DFT results

Crystal, Symmetry, Case, Theory, Calculated smallest direct gap [eV], measured
MgSO4, Cmcm, -, HSE06@PBE, 7.987, -
cubic AlP, -, biaxially strained by -1% in the (001) plane, GW (G0W0@PBE), 4.238, "unstrained AlP (zincblende, F-43m): smallest direct gap 3.63 eV (at zone centre, extrapolated to 0 K)"
AlAs₄Ga₃, Pm, under +1.5% shear between [001] and [100], DFT (LDA), 0.683, "Ga0.75Al0.25As (alloy, F-43m): band gap 1.81 eV (film, 300 K, direct, reflectivity)"
Al₂As₃Ga, Imm2, -, GLLB-SC, 2.555, -
Zn2SSe, P-4m2, +3% biaxial strain in the (001) plane, DFT-PBEsol, 1.381, -
S₅Se₃Sn₄, Pm, "Pm ordering, 50% unlike pairs", DFT (LDA), 0.736, "SnS1.25Se0.75 (alloy, P-3m1): optical gap 1.71 eV (300 K, piezoreflectance)"
AgCl₆Cs₂Y, Fm3̄m, biaxially strained by +2% in the (001) plane, HSE06@PBE, 5.854, -
Pb₃S₂Se, P3̄m1, "+1.5% strain along [0001], no Poisson relaxation", PBEsol0, 1.331, -
Cs2Pb2Cl3I3, P-4m2, at 3 GPa, r²SCAN+rVV10, 1.613, -
KNO3, R3m, at 16 GPa, GW (G0W0@PBE), 6.389, -
GeMgS₃, R3̄, -, HSE06@PBE, 1.916, -
SSeSn, -, 2D sheet, HSE06@PBE, 2.141, -